CoV (space group Pm3̄m, cubic) by PBEsol+SOC -> calculated bandgap energy 0.00 eV
Li₃Tl (space group Fm3̄m, cubic), +1% biaxial strain parallel to (111), zero out-of-plane strain by HISS -> calculated bandgap energy 0.00 eV
Cd3Zn2Se2Te3 (space group Imm2) by GGA-PBEsol -> calculated bandgap energy 0.55 eV
FeS₆F₂ (space group P1̄, triclinic), (001)-layered antiferromagnetic order by LDA -> calculated bandgap energy 0.36 eV
SnPt₂S₃Se₃ (space group P3m1, trigonal), -2.4% biaxial strain parallel to (0001), zero out-of-plane strain by GW (G0W0 from PBEsol) -> calculated bandgap energy 1.05 eV
KIn₂NpCl₆ (space group R3, rhombohedral) by HSE06 -> calculated bandgap energy 3.54 eV
corundum-type V₂O₃ by HSE06 -> calculated bandgap energy 1.70 eV [observed: V2O3 (phase not stated): band gap 0.6 eV (approximate, insulating phase below about 150 K)]
C₄H₆O (space group C2/c, monoclinic) by LAK -> calculated bandgap energy 3.98 eV
CdZn₄SeTe₄ (space group R3m, rhombohedral) by HISS+SOC -> calculated bandgap energy 1.30 eV
SrCa7Mn5Ti3O24 (space group Cm) by HSE06 -> calculated bandgap energy 1.96 eV
RuPt₂Ag (space group P4/mmm, tetragonal) by WC -> calculated bandgap energy 0.00 eV
HfZn₂Sb (space group I4̄m2, tetragonal) by OFR2 -> calculated bandgap energy 0.00 eV
LiTlPb₂Br₆ (space group R3, rhombohedral) by r²SCAN+rVV10 -> calculated bandgap energy 3.06 eV
W₃Ru₄Ti (space group I4/mmm, tetragonal) by HSE06 -> calculated bandgap energy 0.00 eV
LiAs₃O₈ (space group C2/m, monoclinic), -1.5% biaxial strain parallel to (001) by DD-r²SCANH -> calculated bandgap energy 4.68 eV
Cs3PaPu2Te6 (space group C2/m) by HSE06 -> calculated bandgap energy 0.39 eV
Ga₂Te₅ (space group I4/m, tetragonal), ε = +3% along [100], all other strain components zero by evGW0@r²SCAN -> calculated bandgap energy 1.85 eV [observed: Ga2Te5 (I4/m): smallest direct gap 1.36 eV (film, optical absorption corrected for scattering)]
MgTiMoO₆ (space group R3, rhombohedral) by r²SCANh -> calculated bandgap energy 3.83 eV
delafossite CuRhO2 (space group R-3m) by HSE06 -> calculated bandgap energy 2.25 eV [observed: band gap 1.9 eV (3-layer polytype, powder, absorption edge in diffuse reflectance)]
K₃Rh₂IrO₆ (space group C2/m, monoclinic) by HSE06 -> calculated bandgap energy 2.93 eV
LiCuMnO4 (space group Imma) by HSE06 -> calculated bandgap energy 2.05 eV
Rb₂Ba(SeO₃)₂ (space group R3̄m, rhombohedral) by HSE06 -> calculated bandgap energy 5.23 eV
Ni3FeSn2(PO4)6 (space group R3) by HSE06 -> calculated bandgap energy 0.00 eV
Sr₃Al₂O₆ (space group C2/c, monoclinic) by HSE06 -> calculated bandgap energy 4.56 eV [observed: Sr3Al2O6 (Pa-3): band gap 6.3 eV]
AgAl₇ (space group P1̄, triclinic) by r²SCAN -> calculated bandgap energy 0.00 eV
L12 Fe3Pt (space group Pm-3m), +3% biaxial strain in the (111) plane, other dimensions held by SCAN -> calculated bandgap energy 0.00 eV
Hf2CuGa2 (space group P4/mbm) by LDA -> calculated bandgap energy 0.00 eV
MgNi2O3 (space group Immm) by r²SCAN -> calculated bandgap energy 2.72 eV
OsPS (space group P2₁/c, monoclinic) by HSE06 -> calculated bandgap energy 1.67 eV
Sr₃TeO₆ (space group I4₁/a, tetragonal) by HSE06 -> calculated bandgap energy 5.16 eV
Ba₄SbTe₂I (space group I4/mmm, tetragonal) by HSE06 -> calculated bandgap energy 1.23 eV
PbMgMnBr₆ (space group P3̄1c, trigonal) by r²SCAN+U+rVV10 -> calculated bandgap energy 3.48 eV